Within DFT-HSE06, C on the Si site in glassy La₂Si₂O₇ (mean over sites) (remark: this method missed its lab check; a learned potential made the glass) is found to have a vertical transition level (-1 → 0) relative to the valence band maximum of 1.72 eV, an E_c − E_vert(-1→0) of 4.11 eV, a vertical transition level (-1 → -2) relative to the valence band maximum of 5.80 eV, an E_c − E_vert(-1→-2) of 0.02 eV, a vertical transition level (-2 → -1) relative to the valence band maximum of 1.02 eV and an E_c − E_vert(-2→-1) of 4.82 eV.
Pd₄PtNb (#65) was studied in DFT-HSE06 (remark: doubtful: it includes the strain energy of another functional's geometry), where its formation energy from the elements equals -0.51 eV/atom.
Within RPA+ on r2SCAN's orbitals, Al migration by the interstitial mechanism in GeO2 (rutile, charge +3) (remark: this method missed its lab check) is found to have an activation energy for migration along [0 0 1] of 0.54 eV.
Cu₈Ag (#139) was studied in MACE-MPA-0 (machine-learned potential) (remark: without LO-TO splitting), where its ω_max(Γ) equals 209 1/cm.
Within DFT-r2SCAN, CuP2 (P21/c) is found to have a calculated band gap of 1.00 eV. In experiments on it, the band gap is 1.55 eV (optical absorption edge at room temperature).
AuNa₂Br (#225) was studied in vdW-DF3-opt2, where its lowest optical phonon frequency at Γ (imaginary shown as negative) equals 64.78 1/cm.
Interstitial H in 3R-MoS2 (R3m) was studied in r2SCAN+rVV10 with HSE06 band edges, where its (+/0) charge transition level above the VBM equals 0.94 eV, its (+/0) charge transition level below the CBM equals 0.48 eV, its (0/-) charge transition level above the VBM equals 1.14 eV and its (0/-) charge transition level below the CBM equals 0.28 eV.
CoSi₂ on a Si(110) substrate, with segregated S was studied in r2SCAN with HSE06 band edges (remark: this method failed its lab check), where its Schottky barrier to the conduction band equals 0.37 eV and its Schottky barrier to the valence band equals 0.75 eV.
Within PET-MAD-S 1.6+D3(BJ) (machine-learned potential), TlLiNa₂I₄ (#65) is found to have an elastic Debye temperature θ_D of 144.2 K.
Within DFT-r2SCAN, Hf2Ni4GaAl (P-3m1) is found to have a n(Hf 5d) per atom summed over filled states of 3.0, a normalized first moment of the occupied Hf 5d projected density of states about E_F of -2.55 eV, a n(Ni 3d) per atom summed over filled states of 8.8, a normalized first moment of the occupied Ni 3d projected density of states about E_F of -2.13 eV, a n(Ga 4s) per atom summed over filled states of 1.2 and a normalized first moment of the occupied Ga 4s projected density of states about E_F of -7.28 eV.
the RuP₂(010)/t-ZrO₂(100) heterojunction, fit 2 was studied in r2SCAN+rVV10 with HSE06 band edges, where its VBO (RuP₂ − ZrO₂) equals 3.23 eV and its CBO (RuP₂ − ZrO₂) equals -1.42 eV.
Within r2SCAN+rVV10, C₂₂H₁₈Cr₂HgO₁₀ (#2) is found to have an average Bader charge of Cr of 1.20 e, an average Bader charge of Hg of 0.21 e, an average Bader charge of H of 0.08 e, an average Bader charge of C of 0.36 e and an average Bader charge of O of -1.21 e.
A neutral vacant Sr site in Mg₈SrBa₃ (#160) (48-atom cell) was studied in DFT-PBEsol, where its density of states N(E) averaged over approximately E_F ± 0.4 eV equals 0.887 states/eV per atom.
Within r2SCANh, BiNaFr₂H₂F₄ (#139) is found to have a calculated minimum vertical band gap of 3.388 eV.
Within DFT-HSE06, Cu₂Ba₂SbO₆ (#12) is found to have a calculated spin-resolved band gap (one channel) of 2.83 eV.
VZnMg₁₄O₁₆ (#47) was studied in r2SCAN+U, where its maximum sphere-projected spin moment equals 2.19 μB.
Within r2SCAN+U, PuLa₃Cs₃O₈ (#166) is found to have a first-neighbor distance r(Pu–O) of 2.27 Å, a first-neighbor distance r(La–O) of 2.43 Å and a first-neighbor distance r(Cs–O) of 3.16 Å.
Within DFT-PBEsol, FeAl₅V₂ (#65) is found to have a formation energy from the elements of -0.16 eV/atom.
Ga₄RhGd₂Ge₂ (#139) was studied in DFT-r2SCAN, where its Fermi-level density of states equals 0.28 per eV per atom.
rock-salt hafnium(IV) carbide (#225) was studied in DFT-r2SCAN, where its intraband plasma energy at the r2SCAN level equals 3.67 eV, its phonon-limited resistivity at 77 K from the Ziman formula (r2SCAN) equals 0.96 μΩ cm, its Drude momentum relaxation time at T = 300 K calculated with r²SCAN equals 27.9 fs, its phonon-limited (1/ρ)(dρ/dT) at T = 300 K from r2SCAN equals 0.509 % per K, its r2SCAN electrical resistivity anisotropy ratio (max/min) equals 1.00 and its lowest principal value of ρ_e-ph at 300 K from the r2SCAN functional equals 12.98 μΩ cm.
C6H8N2O2 (P21/c) was studied in r2SCAN+rVV10, where its unsigned quadrupole coupling constant (QCC) of N equals 1.75 MHz and its highest N NQR frequency equals 1.48 MHz.
NiAs-type SnIr (at 600 K) was studied in DFT-r2SCAN, where its force from third-order IFCs as % of that from second-order IFCs at classical thermal displacements equals 29, its Γ_4ph as a percentage of Γ_total for heat-carrying phonons equals 12 and its percentage contribution of tunneling to thermal conductivity equals 4.
C6H4N4O3Zn (P21/c) was studied in r2SCAN+rVV10, where its n(N 2p) per atom summed over filled states equals 3.1, its nitrogen 2p band centre (filled states only, valence band top at zero) equals -4.89 eV, its n(H 1s) per atom summed over filled states equals 0.7 and its hydrogen 1s band centre (filled states only, valence band top at zero) equals -6.04 eV.
Within DFT-r2SCAN, lanthanum(III) phosphate (#141) is found to have a n(La 5d) per atom summed over filled states of 1.1, a lanthanum 5d band centre (filled states only, valence band top at zero) of -3.09 eV, a n(La 4f) per atom summed over filled states of 0.2, a lanthanum 4f band centre (filled states only, valence band top at zero) of -1.92 eV, a n(P 3p) per atom summed over filled states of 1.0 and a phosphorus 3p band centre (filled states only, valence band top at zero) of -4.76 eV.